First-principles data

C18H20O2 (space group P-1, triclinic) by r²SCAN+rVV10 → mean Bader basin volume V_Bader of C 9.5 Å^3, mean Bader basin volume V_Bader of H 6.1 Å^3, mean Bader basin volume V_Bader of O 16.9 Å^3
cesium neptunium bromide Cs2NpBr6 (space group Fm-3m, cubic) by PBEsol+SOC → largest single-site spin moment (m_max) 2.811 Bohr magnetons, magnitude of the largest atomic orbital magnetic moment 3.894 Bohr magnetons
lithium uranium niobium nitride Li2UNb3N6 (space group C2/m, monoclinic) by DFT-r2SCAN → nearest-neighbour Nb–N distance 2.11 Å, nearest-neighbour Li–N distance 2.21 Å, nearest-neighbour U–N distance 2.22 Å
WFePt6 (space group C2/m) by DFT-r2SCAN → D(EF) with spin-orbit interaction 0.64 per eV per atom, cohesive energy with SOC 5.64 eV/atom
barium aluminum selenide BaAl4Se7 (space group Pc, monoclinic) by r²SCAN0 → mean atomic volume 26.6 Å^3/atom; vs experiment: volume 25.32 Å³/atom (93 K, diffraction)
NH4In(C2O4)2·2H2O (space group P6_222, hexagonal) by r²SCAN+rVV10 → calculated lowest direct bandgap 4.05 eV
Mg5Rh4Bi intermetallic (space group P4/mmm, tetragonal) by DFT-r2SCAN → Re(ε) at 633 nm -13, imaginary part of the dielectric function at 633 nm 14
thallium strontium neptunium bromide TlSrNpBr6 (space group P-31c, trigonal) by r²SCAN+rVV10 shifted to the HSE06 gap → long-wavelength refractive index 1.78, high-frequency dielectric constant ε∞ 3.16, index of refraction n for 589 nm light 1.81, static electronic birefringence 0.042, birefringence Δn at 589 nm 0.048, Abbe's number 33